formula, space group, theory, mean atomic volume [Å³/atom], observed
Zr4AuAg intermetallic, "P4/mmm, No. 123", MACE-MPA-0 (machine-learned potential), 21.4, -
CsCaHF2, "P4/mmm, No. 123", DFT (r2SCAN), 18.7, -
chalcopyrite-type ZnGeP2, -, rev-vdW-DF2, 20.2, volume 20.05 Å³/atom (diffraction)
sodium thallium neptunium sulfide (NaTl3Np2S6), "C2/m, No. 12", r2SCAN+rVV10, 26.1, -